compound, source, unit-cell volume [Å³]
"C6H2ICl3 (P21/c, 48 atoms per cell, 90 K, diffraction)", experimental, 825.8
"GdFeO3 (Pnma, Z = 4, 295 K, powder XRD)", experimental, 229.8
"Tl2Pt3 (P63/mmc, Z = 4, diffraction)", experimental, 382.2
"RuSe2 (C2 (pyrite type), Pa-3, 12 atoms per cell, diffraction)", experimental, 208.5
"C6H4O3NCl (P21/c, 60 atoms per cell, 293 K, diffraction)", experimental, 673
"Ba(CdSb)2 (P-3m1, 5 atoms per cell, single crystal, single-crystal X-ray diffraction)", experimental, 159.2
"VCo2Si (Fm-3m, Z = 4, polycrystal, 295 K, X-ray diffraction)", experimental, 180.4
"Pr5Ga3 (W5Si3 type, I4/mcm, Z = 4, X-ray diffraction)", experimental, 854.8
"C10H5F3N4S (P-1, 46 atoms per cell, 293 K, diffraction)", experimental, 531
"BaYb2CoO5 (Pnma, 36 atoms per cell, diffraction)", experimental, 481.4
"NaAg2 (Fd-3m, 24 atoms per cell, quoted from Kienast)", experimental, 497.4
"HoCu3Mn4O12 (CaCu3Mn4O12 type, Im-3, 40 atoms per cell)", experimental, 382
"H7C6S3N (P-1, Z = 2, 150 K, diffraction)", experimental, 392.4
"HfC (Fm-3m, 8 atoms per cell)", experimental, 99.96
"Pr3TaO7 (Cmcm, Z = 4, 295 K, neutron powder diffraction)", experimental, 633.7
"TaCo2 (Fd-3m, Z = 8, diffraction)", experimental, 302.1
"UB2 (AlB2 type, P6/mmm, Z = 1)", experimental, 33.85
"CHO2N (P-1, Z = 8, diffraction)", experimental, 428.2
"SrGe2Au2 (I4/mmm, Z = 2, diffraction)", experimental, 210.5
"C5H5S3 (P212121, Z = 8, 293 K, diffraction)", experimental, 1392
"EuGa2 (Imma, 12 atoms per cell, diffraction)", experimental, 269
"Fe2Mo3O8 (hexagonal polar, P63mc, 26 atoms per cell, 1.7 K, neutron powder diffraction)", experimental, 290.7
"Fe2SiO4 (Fd-3m, 56 atoms per cell, powder)", experimental, 558.3
"H10C2N2Cl2O (P21/c, Z = 4, 150 K, diffraction)", experimental, 630